DFT results

Crystal	Symmetry	System	experiment	Method	Remark	ω$_{max}$(Γ) [cm-1]
Fr$_{2}$GeCl$_{4}$	I4/mmm, #139	-	-	PET-MAD-S 1.6 (machine-learned potential)	without LO-TO splitting	184
ordered Sn$_{0.5}$Ge$_{0.5}$S$_{0.25}$Se$_{0.75}$	R3m, #160	-	-	PBEsol	doubtful: it relaxed to a cell whose proportions differ from the given one's by over 8%; without LO-TO splitting	217
CuCeOS	P4/nmm, #129	-	-	MACE-MPA-0 (machine-learned potential)	without LO-TO splitting	381
Ga$_{2}$S$_{3}$	Imm2, #44	-	Ga2S3 (Cc): highest zone-centre phonon 411 cm⁻¹ (powder, infrared spectroscopy)	r2SCAN	without LO-TO splitting	406
Tl$_{2}$Sr$_{2}$Se$_{5}$	Ima2, #46	-	-	PET-OMAD-S (machine-learned potential)	without LO-TO splitting	197
MoTa$_{2}$Si$_{2}$	P4/mbm, #127	-	-	PBEsol	without LO-TO splitting	475
Ag$_{2}$GeTeO$_{6}$	R3, #146	-	-	PBEsol	without LO-TO splitting	641
ordered Ba$_{0.5}$Ca$_{0.5}$PdAl$_{2}$	Amm2, #38	-	-	PET-OMAD-S (machine-learned potential)	without LO-TO splitting	327
In3GaNAs3	R3m	-	-	MACE-MPA-0 (machine-learned potential)	without LO-TO splitting	516
CoLaPoO$_{6}$	P312, #149	under biaxial strain of +4.5% in the (0001) plane, other dimensions fixed	-	PBEsol	without LO-TO splitting	584
Al$_{3}$Fe$_{4}$Si	P4/mmm, #123	-	-	HSE06	doubtful: it relaxed to a cell whose proportions differ from the given one's by over 8%; without LO-TO splitting	474
BaGe$_{2}$O$_{5}$	P2$_{1}$/c, #14	-	-	r2SCANh	without LO-TO splitting	876
NbS	P$\bar{6}$m2, #187	(10$\bar{1}$0) in-plane biaxial strain of -1%	-	SevenNet-0 (machine-learned potential)	without LO-TO splitting	282
ordered CuIn$_{0.5}$Ga$_{0.5}$SeTe	C2, #5	-	-	PBEsol	without LO-TO splitting	211
AlZnBO$_{4}$	I$\bar{4}$, #82	(001) in-plane biaxial strain of +1.6%	-	r2SCAN+D4	without LO-TO splitting	936
PbSi$_{4}$GeC$_{4}$	Cm, #8	-	-	PET-OMat-S (machine-learned potential)	without LO-TO splitting	860
W$_{3}$CsCl$_{9}$	P$\bar{3}$, #147	-	-	r2SCAN+U+rVV10	without LO-TO splitting	339
Cd2Br3F	C2/m	-	-	r2SCAN+rVV10	without LO-TO splitting	327
Cd$_{2}$MgSe$_{3}$	Cmc2$_{1}$, #36	(001) in-plane biaxial strain of -2%	-	PET-OMAD-S (machine-learned potential)	without LO-TO splitting	286
SrNb2O4	Pbcm	-	-	r2SCANh	without LO-TO splitting	722
RbMgCl3	Pm-3m	-	-	r2SCAN+D4	without LO-TO splitting	276
ordered Mg$_{2}$Sn$_{0.5}$Si$_{0.5}$O$_{4}$	P3m1, #156	-	-	rigid-ion Morse (force field)	without LO-TO splitting	888
Mg3RuPd2Sn3	P-62m	-	-	PET-OMAD-S (machine-learned potential)	without LO-TO splitting	260
In5P2As3	I-4m2	-	-	PET-OMat-S (machine-learned potential)	without LO-TO splitting	295